Simulation summary

Task: estimate the r2SCAN+D3(BJ) result for LaAuSn (space group P63mc) (+2% biaxial strain in the (0001) plane) (remark: doubtful: the average over energy may be far from the value at the Fermi level itself, and can even change the other way).
Answer: average DOS within approximately ±0.2 eV of the Fermi level 0.205 states/eV per atom

Task: estimate the r2SCAN result for the Pt4Pd5Zn4(110) surface (space group I4/m) (13.7 Å film).
Answer: average DOS within approximately ±0.2 eV of the Fermi level 0.557 states/eV per atom

Q: What does r2SCAN give for Co2FeSi (space group Fm-3m) (+3% uniaxial strain along [111])?
A: The average DOS within approximately ±0.2 eV of the Fermi level is 0.145 states/eV per atom, the spin polarization near EF is 87.71 % and the max. atomic spin moment ms is 3.192 μ_B.
In experiments on unstrained Co2FeSi (L2_1 full Heusler, Fm-3m), the ordered moment is 2.6 μB (for Fe, 300 K, XMCD at L2).

Task: estimate the PBEsol result for Ni2B (space group P63/mmc).
Answer: average DOS within approximately ±0.2 eV of the Fermi level 0.631 states/eV per atom, Hill-averaged shear modulus GH 67.27 GPa, Young's modulus (Voigt–Reuss–Hill average) 183.8 GPa, elastic stiffness c11 276.5 GPa, elastic stiffness c12 179.0 GPa and elastic stiffness c13 200.0 GPa

Task: estimate the r2SCAN+rVV10 result for LaNiGe (space group P4/nmm) (on the lattice of LaRuGe).
Answer: average DOS within approximately ±0.2 eV of the Fermi level 0.734 states/eV per atom

Task: estimate the LDA (VWN) result for RhCoP (space group P4/nmm).
Answer: average DOS within approximately ±0.2 eV of the Fermi level 0.790 states/eV per atom

Task: estimate the r2SCAN+SOC result for Mg2Y2LuIn (space group P-3m1) (+1.5% biaxial strain in the (0001) plane, other dimensions held).
Answer: average DOS within approximately ±0.2 eV of the Fermi level 0.731 states/eV per atom, E_strain 5.215 meV atom⁻¹ and average in-plane normal stress (+ tensile, − compressive) 2.027 GPa

Task: estimate the PBEsol result for Ca5PdCu4 (space group P4/mmm).
Answer: average DOS within approximately ±0.2 eV of the Fermi level 0.613 states/eV per atom, Hill-averaged shear modulus GH 22.37 GPa, Young's modulus (Voigt–Reuss–Hill average) 57.58 GPa, elastic stiffness c11 70.72 GPa, elastic stiffness c12 34.78 GPa and elastic stiffness c13 31.33 GPa